Computed values

Within PBEsol, 2H-CuInO2 (P63/mmc) is found to have a volume of 13.5 Å³/atom. When CuInO2 (R-3m) is measured, the volume is 13.60 Å³/atom (diffraction).